First-principles data

DFT-HSE06 gives F6MgPu [Fm-3m] a calculated Eg^dir of 3.87 eV.
DFT-r2SCAN gives Mn2Si2Y [I4/mmm] a maximum atomic magnetic moment μ_max of 2.37 μB, a net magnetization of 0.00 T, an absolute spin polarisation at the Fermi level of 0.00 % and an E(lowest non-FM order) − E(FM) of -28 meV per magnetic atom. As measured, Mn2Si2Y (I4/mmm) has an ordered moment of 2.4 μB (for Mn).
DFT-r2SCAN gives baddeleyite-type hafnium oxide (under uniaxial strain of +3% in the [001] direction) a calculated lowest direct band-gap energy E_dir of 4.747 eV. In experiments on unstrained HfO2 (monoclinic, P21/c), the smallest direct gap is 5.61 eV (powder, 300 K, diffuse reflectance).
DFT-r2SCAN gives C14 Laves phase Ni2U an unsigned on-site spin magnetic moment (U, w/ SOC) of 1.34 μB.
r2SCAN+U shifted to the HSE06 gap gives Ni2Fe3Cr(PO4)6 [R3] a refractive index extrapolated to infinite wavelength of 2.36, an ion-clamped dielectric constant of 5.57, a n(589 nm) of 1.45, a long-wavelength birefringence of 0.241, a birefringence at 589 nm of 0.302 and a threshold energy for direct absorption of 1 per micrometer of 1.09 eV.
DFT-r2SCAN gives NaSScSe [R3m] an enthalpy of formation of -1.9 eV atom⁻¹.
r2SCAN + SOC gives B2HfMn3 [P6/mmm] an orbital magnetic moment of hafnium with spins along c of -0.008 μB and an orbital magnetic moment of hafnium with spins along the a axis of -0.030 μB.
r2SCAN+U+rVV10 predicts that AgBr6Cl2Fe2 [P-1] has a hole effective mass at 13° from the a axis of 1.7 m0, a hole effective mass mh* at 12° from the b* axis of 4.9 m0 and a hole effective mass along [001] of 39 m0.
r2SCAN+D4 predicts that O8Pr7Te2 [P-4m2] (remark: 4f levels left out) has a calculated band-gap energy of 0.0 eV.
DFT-r2SCAN gives BGeSc3 [P4/mbm] a mean atomic volume of 19 Å3/atom.
r2SCAN + SOC predicts that AgAlHg2S4 [I-42m] (remark: The undoped crystal's own electrons and holes change the coefficient by 10 μV/K or more up to 10¹⁹ per cm³ at 900 K, and the second set's often at heavier doping and lower temperature too. Those values, of which some even have their sign reversed, hang on the gap, and on giving electrons and holes the same relaxation time. r2SCAN usually makes a gap too narrow. HSE06 gives these bands a gap of 1.55 eV) has a σaa/τ at zero doping and T = 600 K of 0.0031 ×10¹⁸ per Ω m s, a σaa/τ at zero doping and T = 900 K of 0.081 ×10¹⁸ per Ω m s, a conductivity-to-relaxation-time ratio (undoped, c direction, 600 K) of 0.0029 ×10¹⁸ per Ω m s and a conductivity-to-relaxation-time ratio (undoped, c direction, 900 K) of 0.076 ×10¹⁸ per Ω m s.
DFT-r2SCAN gives AlMg2Zr [P4/mmm] a Zr 4d PDOS at EF (states/eV/Zr atom) of 1.13 and an Al 3p PDOS at EF (states/eV/Al atom) of 0.19.
r2SCAN with HSE06 band edges predicts that La vacancy in La3CuSiS7 [P63] (remark: further charges may be stable) has a 300 K emission peak width (FWHM) for capture of a CBM electron by the -2 charge state of 0.34 eV.
DFT (LDA) gives Ge2Mg2Si [R3m] a density of electronic states g(E) within roughly 0.2 eV on either side of the Fermi level of 0.354 states/eV per atom.
DFT-r2SCAN gives Sc2SbS [Pnma] a wavelength of the dip in R(λ) of 630 nm and a minimum reflectance of the dip of 32 %.
r2SCAN+U gives MoO7P2 [Pa-3] a minimum phosphorus–oxygen bond distance d_min of 1.51 Å and a minimum molybdenum–oxygen bond distance d_min of 2.00 Å.
r2SCAN+rVV10 and r2SCAN predicts that BiSe3Y [R3m] has an αe of 1.08, an electron-polaron binding energy Eb of 21 meV, a polaron effective mass m*p (electron) of 0.43 m0, a Fröhlich electron-phonon coupling parameter for holes of 2.09, an E_bind of the hole polaron of 41 meV and an average LO phonon energy of 19 meV.
DFT-r2SCAN gives MgMn4S8 [R-3m] a minimum manganese–sulfur bond distance d_min of 2.36 Å and a minimum magnesium–sulfur bond distance d_min of 2.50 Å.
HSE06 + SOC gives electrons in Mg2SiO4 [P-3m1] an absolute Seebeck coefficient S(T = 600 K) at doping level N = 1e+18 cm⁻³ of -470 μV/K, an absolute Seebeck coefficient S(T = 600 K) at doping level N = 1e+19 cm⁻³ of -276 μV/K and an absolute Seebeck coefficient S(T = 600 K) at doping level N = 1e+20 cm⁻³ of -108 μV/K.
r2SCAN+rVV10 predicts that CdMgTe4Zn2 [I-4] has a ρ_calc of 5.22 g/cm^3, a ΔE vs. competing phases of 10 meV atom⁻¹ and an energy of cohesion of 2.71 eV atom⁻¹.
DFT-r2SCAN gives FeGa3Ni12 [P4/mmm] a net magnetization of 0.54 T and a spin polarization at the Fermi level of -51 %.
DFT-r2SCAN gives AsGeInS [P3m1] a powder d_eff of 69.1 pm/V, a maximum SHG coefficient d for parallel pump and harmonic polarizations of 92.6 pm/V and a nonlinear optical Miller delta δM of 0.128 pm/V.
r2SCAN+rVV10 with HSE06 band edges gives holmium at the strontium position in As2BaSr2 [P-3m1] (growth conditions giving the lowest defect formation energy) a ΔEf(q = +1) with the Fermi energy at the VBM of -0.74 eV and a ΔEf(q = 0) with the Fermi energy at the VBM of 1.25 eV.
DFT-r2SCAN predicts that AgSr2Zn3 [Cm] has a lightness in the CIE L*a*b* color space of 83, a redness (a*) of 0.00, a colour coordinate b* of 0.00 and a chroma (C*ab) of 0.00.
DFT-r2SCAN predicts that Ba4In3Zn [P4/mmm] has a zinc electric field gradient (Vzz) of 0.91 ×10²¹ V/m², an electric field gradient asymmetry η at the zinc nucleus of 0.00, a magnitude of the Zn quadrupole coupling constant of 2.68 MHz and a highest zero-field quadrupole resonance frequency of the Zn nuclei of 0.803 MHz.
r2SCAN+rVV10 with HSE06 band edges predicts that tetragonal RbAgO(100) deposited on cubic ZnSe(110) has a barrier height for holes going from RbAgO to ZnSe of -0.274 eV and a barrier height for electrons going from ZnSe to RbAgO of 0.265 eV.
DFT-r2SCAN predicts that the (010) surface of Sr5N2S2 [C2/m] (9.7 Å film) has a surface ionization energy of 3.0 eV.
DFT-r2SCAN gives Ag4AuY5 [P4/mmm] an interband part of Im ε(ω) at a photon energy of 3 eV of 5.4 and an interband part of Im ε(ω) at a photon energy of 5 eV of 5.1.
r2SCAN shifted to the HSE06 gap gives BiF5Sr [C2/c] a principal index of refraction at λ = 589 nm with vibration direction 35° from c of 1.70, a nb(589 nm) of 1.72 and a real part of the refractive index at 589 nm with the electric field 38° off the a axis of 1.72.
DFT-HSE06 predicts that a (110)-oriented surface of C12H16AgBF4N4O2 [P-4] (top layer H (out of HF), then N, C, CH and H2N, from the bulk band edges) has a surface ionization energy of 7.6 eV.
DFT-r2SCAN predicts that antimony sulfate (Sb2(SO4)3) [R-3c] has an enthalpy of formation of -1.4 eV atom⁻¹. In experiments on Sb2(SO4)3 (P21/c), the formation enthalpy is -1.4647 eV/atom (298 K).
DFT-r2SCAN predicts that Dy3WO6(BO3) [P63] has a phonon free energy at 50 K of 76 meV atom⁻¹, a phonon free energy at 100 K of 75 meV atom⁻¹, a phonon free energy at 200 K of 65 meV atom⁻¹, a phonon free energy at 298 K of 49 meV atom⁻¹, a phonon free energy at 600 K of -36 meV atom⁻¹ and a phonon free energy at 1000 K of -203 meV atom⁻¹.